{"formula": "eskolaite (chromium(III) oxide)", "xc": "vdW-DF-cx", "Cr spin magnetic moment ms [μ_B]": 2.17, "observed": "ordered moment 2.76 μB (corundum, for Cr, extrapolated to 0 K)"}
{"formula": "L12 CrPt3", "xc": "PBE0", "Cr spin magnetic moment ms [μ_B]": 3.30, "Pt spin magnetic moment ms [μ_B]": 0.29, "observed": "ordered moment 2.88 μB (for Cr, polarized neutron diffraction), ordered moment 0.27 μB (Cu3Au type, for Pt, ordered state)"}
{"formula": "MAX-phase chromium aluminum carbide", "xc": "PBE+D3", "Cr spin magnetic moment ms [μ_B]": 0.46, "C spin magnetic moment ms [μ_B]": 0.02}